Computed values

crystal & symmetry & system & method & remark & result & lab value \\
\hline
RhPd$_{3}$In$_{4}$ & P4/mmm & - & r²SCAN & - & ν 0.41; density ρ 10.6 g/cm3; K 142 GPa & - \\
BaSrYNbO$_{6}$ & P222 & - & r²SCAN & - & formation energy relative to the convex hull 14 meV/atom; cohesion energy 6.52 eV atom⁻¹; density ρ 5.70 g/cm3 & - \\
Mn$_{6}$O$_{7}$F$_{5}$ & P1 & - & r2SCAN+U & - & asymptotic Curie temperature 25 K & - \\
Al2Ga2SbAs3 & Pmm2 & +1.5% biaxial strain in the (001) plane, other dimensions held & r²SCAN & without LO-TO splitting & highest Γ-point phonon frequency 364 cm⁻¹ & - \\
CoRh$_{4}$Zn$_{2}$Sn & P4/mmm & - & r²SCAN & - & CIELAB lightness L* 80; a* 1; CIE 1976 b* coordinate 0.00; CIELAB chroma C* 1 & - \\
junction between In$_{0.1875}$Al$_{0.5}$Ga$_{0.3125}$N and GaN on a (0001) GaN substrate & - & - & HSE06 + spin-orbit coupling & this method failed a lab check: barrier for holes & valence band discontinuity ΔE$_{v}$ (positive if higher in In$_{0.1875}$Al$_{0.5}$Ga$_{0.3125}$N) -0.131 eV & - \\
Ac3Cu2AlO9 & P-3m1 & - & r²SCAN & - & magnitude of the Al quadrupole coupling constant 0.373 MHz; position of the highest-frequency peak in the aluminum NQR spectrum 0.112 MHz & - \\
Y$_{5}$Rh$_{2}$In$_{4}$ & Pbam & - & r²SCAN & metallic, and in good metals electrons carry most of the heat & K/μ 1.88; longitudinal wave speed c$_{L}$ 4.26 km/s; v$_{t}$ 2.37 km/s; mean acoustic wave velocity 2.64 km/s; T$_{D}$ 273 K; minimum lattice contribution to the thermal conductivity 0.60 W/(m K) & - \\
(10$\bar{1}$0)-oriented Nb$_{6}$FeAs$_{2}$ surface & P$\bar{6}$2m & 18.3 Å thick film & r2SCAN+rVV10 & - & work function φ 4.2 eV & - \\
chalcopyrite CuGaSe2 & I-42d & - & GGA-PBEsol & - & bulk modulus K 71 GPa & bulk modulus = 71 GPa (chalcopyrite) \\
In2Si2O7 & C2/m & -0.8% uniaxial strain along [010] & r²SCAN & - & a 6.659 Å; cell parameter along the b axis 8.565 Å; c lattice constant 4.726 Å; density ρ 5.024 g/cm3; average nearest-neighbor distance 1.714 Å; smallest first-neighbour distance of indium 2.119 Å & In2Si2O7 (C2/m): a = 6.626, b = 8.604, c = 4.707 Å (single crystal, 300 K, single-crystal X-ray diffraction, on the paper's own axes); unstrained In2Si2O7 (C2/m): density = 5112 kg/m³, or 5.112 g/cm³ \\
BaZn6Ge2 & P4/mmm & - & r²SCAN & - & barium 5d density of states at the Fermi energy per eV per barium atom 0.34; zinc 3d density of states at the Fermi energy per eV per zinc atom 0.006; germanium 4s density of states at the Fermi energy per eV per germanium atom 0.025; germanium 4p density of states at the Fermi energy per eV per germanium atom 0.31 & - \\
Cd(C$_{2}$H$_{6}$OS)$_{2}$(SCN)$_{2}$ & P$\bar{1}$ & - & r2SCAN+rVV10 & - & hole mass 12° off the ab-plane normal 2.6 mₑ; effective hole mass 19° away from the [110] direction 5.2 mₑ; effective hole mass 3° away from the [1$\bar{1}$0] direction 10 mₑ & - \\
PdPt3 & I4/mmm & - & r²SCAN & - & Curie temperature T$_{C}$ 215 K; T$_{MFA}$ 275 K; asymptotic Curie temperature 275 K; energy width of the spin-wave spectrum 639 meV & - \\
Rb$_{2}$KMg$_{2}$H$_{7}$ & I4/mmm & - & HSE06 & - & theoretical minimum direct energy gap 4.63 eV; theoretical band gap with SOC 4.41 eV & - \\
Yb2Pt2Pb & P4/mbm & - & r²SCAN & - & theoretical band gap with SOC 0.00 eV & - \\
SmScGe & I4/mmm & - & r²SCAN & - & elastic constant C$_{11}$ 128 GPa; elastic constant C$_{12}$ 46.8 GPa; elastic constant C$_{13}$ 38.5 GPa; elastic constant C$_{33}$ 165 GPa; elastic constant C$_{44}$ 44.6 GPa; elastic constant C$_{66}$ 68.9 GPa & - \\
SrCaGeS$_{4}$ & P2$_{1}$/m & mobile holes (h⁺) & HSE06 + spin-orbit coupling & - & Seebeck coefficient S at T = 900 K and doping concentration 1e+18 cm⁻³ 687 μV K⁻¹; Seebeck coefficient S at T = 900 K and doping concentration 1e+19 cm⁻³ 489 μV K⁻¹; Seebeck coefficient S at T = 900 K and doping concentration 1e+20 cm⁻³ 292 μV K⁻¹; Seebeck coefficient S at T = 900 K and doping concentration 1e+21 cm⁻³ 105 μV K⁻¹ & - \\
Na$_{2}$PdC$_{2}$ & P$\bar{3}$m1 & at T = 300 K & r²SCAN & - & isochoric heat capacity per unit volume 1.91 MJ/(m³ K) & - \\
C15 UAl$_{2}$ & - & - & r²SCAN & - & elastic constant C$_{11}$ 177 GPa; elastic constant C$_{12}$ 33.4 GPa; elastic constant C$_{44}$ 11.0 GPa & C11 = 170 GPa, C12 = 39.2 GPa (cubic, single crystal, 298 K, ultrasonic pulse-echo), C44 = 54.8 GPa (cubic, single crystal, 298 K, ultrasonic pulse-echo) \\
amorphous Hf oxynitride with 46% N & - & - & r2SCAN+rVV10 & a learned potential made the glass & minimum thermal conductivity at room temperature (Cahill-Pohl model) 0.87 W/(m K); Cahill–Pohl κ$_{min}$ in the high-temperature limit 0.96 W/(m K); longitudinal wave velocity 4.65 km/s; v$_{T}$ 2.47 km/s & - \\
GeSb$_{4}$Se$_{4}$ & R$\bar{3}$m & - & r2SCAN+rVV10 & - & formation energy from the elements -0.2 eV atom⁻¹ & - \\
C6H8MnN8O4 & Pnnm & - & r2SCAN+rVV10 shifted to the HSE06 gap & - & refractive index n (λ → ∞) 1.61; high-frequency dielectric constant 2.61; refractive index at 589 nm 1.63; long-wavelength birefringence 0.238; optical birefringence at 589 nm 0.254; V-number 46 & - \\
SrCuSeF & P4/nmm & under uniaxial strain of +2% in the [110] direction & r²SCAN & - & E$_{strained}$ − E$_{unstrained}$ 1.372 meV/atom; longitudinal stress in uniaxial tension (+) or compression (−) 1.198 GPa & - \\